Q: What does PBE+D3(BJ) give for a nanosheet of BiMnSbTe4 (#160) (2 layers)?
A: The cleavage energy is 0.46 J/m².

Q: What does SevenNet-l3i5 (machine-learned potential) give for MoTiN2 (#187)?
A: The lowest zone-center optical phonon frequency (negative if imaginary) is -127.7 cm⁻¹.

Task: estimate the DFT (r2SCAN) result for D022 NbAl3 (I4/mmm).
Answer: volume per atom 15.8 Å^3/atom

Q: What does DFT (PBEsol) give for SnAg2Na2 (#166) (wavelength: 633, thickness: 10)?
A: The lowest plasma energy ħω_p over all polarisations is 3.74 eV, the ratio of the two largest principal plasma energies (smaller/larger) is 1, the spectral reflectance at 633 nm is 55 %, the Q_LSP (−ε′/ε″) at 633 nm is 0.43, the CIELAB L* is 75 and the a* is 13.

Task: estimate the DFT (r2SCAN) result for the (001) surface of MgPt2Au (P2/m).
Answer: electron work function 5.36 eV

Q: What does DFT (PBE) give for K2PdO3 (C2/m) (no spin)?
A: The ρ is 4.41 g/cm3 and the energy of cohesion is 3.35 eV/atom.
In the lab, K2PdO3 (orthorhombic) shows a density of 3.6 g/cm³ (single crystal, X-ray density, X-ray diffraction).

Q: What does DFT (r2SCAN) give for Sc2NaRbO4 (#12)?
A: The formation energy is -2.95 eV/atom.

Q: What does DFT (PBE) give for CaSrBrCl3 (#160)?
A: The formation energy is -2.37 eV/atom.

Q: What does r2SCANh give for Be3CuS4 (#115)?
A: The ρ is 3.02 g/cm3.

Q: What does PET-MAD-S 1.6 (machine-learned potential) give for LuTiO3Cl (C2/m) (+1.6% biaxial strain in the (010) plane)?
A: The strain energy is 3.415 meV/atom and the mean in-plane stress (negative in compression) is 2.318 GPa.

Q: What does DFT (r2SCAN) give for LiCu3Ti5O6 (I4mm) (remark: the magnetic order is undecided)?
A: The net magnetic moment μ is 0.00 Bohr magnetons per atom.

Q: What does r2SCAN+rVV10, from the Fermi surface give for 1T-TaS2?
A: The directionally averaged Drude plasma energy is 4.73 eV.
Measurements on TaS2 (P63/mmc) find a plasma energy of 2.98 eV (single crystal, in the basal plane, in-plane reflectivity).

Q: What does r2SCAN+rVV10 give for GeBrF (#4)?
A: The ρ is 3.96 g/cm3 and the energy of cohesion is 3.50 eV/atom.

Task: estimate the DFT (r2SCAN) result for MnHfAs2 (#156).
Answer: highest magnetic moment on any atom 4.03 Bohr magnetons, magnetization 0.00 T, magnitude of the spin polarization at the Fermi level 0.0 % and energy by which FM order is favored over the best competing order -107 meV per magnetic atom

Q: What does DFT (r2SCAN) give for zuktamrurite (FeP2)?
A: The maximum phonon frequency ω_max at the Gamma point (no NAC) is 497 cm⁻¹, the lowest optical phonon frequency is 223 cm⁻¹ and the RMS phonon frequency is 331 cm⁻¹.

Q: What does DFT (r2SCAN) give for MoUC2 (#62)?
A: The energy released on reaction with ice is 2.42 eV per molecule.